Simulation summary

α-Ga2O3 (R-3c) / DFT-r2SCAN / percent change in lattice parameter a per 1% change in volume: 0.30 / percent change in lattice parameter c per 1% change in volume: 0.40
tetragonal Mn4CoAl5 (P4/mmm) / DFT-PBEsol / plasma energy ħω_p per spin: 2.5 eV / per-spin electronic density of states D(E_F): 0.22 per eV per atom / electron-phonon coupling strength for carriers of either spin: 0.24 / transport e-ph coupling strength for each spin direction: 0.26
rhombohedral Cs2Ge2O3 (R-3m) / DFT-PBEsol (remark: doubtful) / relative permittivity ε_r (electronic contribution, averaged over directions): 4.895 / zero-frequency electronic refractive index (directional average): 2.212
I-42d ZnGeAs2(110) on Pm-3m CsCl(110) / r2SCAN+rVV10 / ideal work of separation (W_sep): 0.260 J m⁻² / minimum atom–atom distance between film and substrate: 3.67 angstrom / interface dipole: 0.470 eV
tetragonal KNa2CuO2 (I4mm) / DFT-r2SCAN / average on-site IFC (K): 32 N/m / average on-site IFC (Na): 66 N/m / average on-site IFC (Cu): 217 N/m / average on-site IFC (O): 152 N/m
SrY2S4 (Cmcm), interstitial H, in the growth that favours it most / r2SCAN+rVV10 with HSE06 band edges (remark: further charges may be stable) / formation energy (charge +1, Fermi level at VBM): -0.58 eV / formation energy (charge -1, Fermi level at VBM): 3.77 eV
monoclinic AgCdGaTe3 (Cm), valence-band holes / HSE06 + SOC / thermopower at 900 K for a doping level of 1e+18 cm⁻³: 264 μV/K / thermopower at 900 K for a doping level of 1e+19 cm⁻³: 392 μV/K / thermopower at 900 K for a doping level of 1e+20 cm⁻³: 215 μV/K / thermopower at 900 K for a doping level of 1e+21 cm⁻³: 73 μV/K
orthorhombic MgAu2In2 (Pmmn) / DFT-r2SCAN / single-crystal elastic constant C44: 34.4 GPa / single-crystal elastic constant C55: 34.1 GPa / single-crystal elastic constant C66: 17.4 GPa
monoclinic Mg2(PO4)(OH)·3H2O (P21/c) / DFT-r2SCAN / E_f: -1.83 eV atom⁻¹
monoclinic Ni5CoSe12 (C2/m) / r2SCAN+rVV10 / resistivity–mean free path product along the worst axis: 45.6 ×10⁻¹⁶ Ω m²
ZrIrPtCu (Pmmm) / DFT-r2SCAN / electric field gradient (EFG) V_zz at zirconium nuclei: -3.40 ×10²¹ V/m² / EFG asymmetry (Zr): 0.31 / magnitude of the Zr quadrupole coupling constant: 14.5 MHz / highest Zr NQR frequency: 4.26 MHz / electric field gradient (EFG) V_zz at copper nuclei: -2.42 ×10²¹ V/m² / EFG asymmetry (Cu): 0.31
monoclinic C12H10MgO5S (C2/c) / r2SCAN+rVV10 / E_f: -0.47 eV atom⁻¹
Ag2HgO4 (I41/a) / DFT-r2SCAN / average electron effective mass: 2.70 m0
Hg0.743Zn0.257Se (F-43m), random alloy / r2SCAN+rVV10 / E_f: -0.37 eV atom⁻¹
A15 Mo3Pt (Pm-3n) / optPBE-vdW / V/N: 15.9 Å^3/atom [observed: volume = 15.50 Å³/atom (diffraction)]
monoclinic La4InAl (C2/m) / DFT-r2SCAN / single-crystal elastic constant C11: 59.5 GPa / single-crystal elastic constant C12: 20.4 GPa / single-crystal elastic constant C13: 23.3 GPa / single-crystal elastic constant C22: 65.2 GPa / single-crystal elastic constant C23: 30.3 GPa / single-crystal elastic constant C33: 76.1 GPa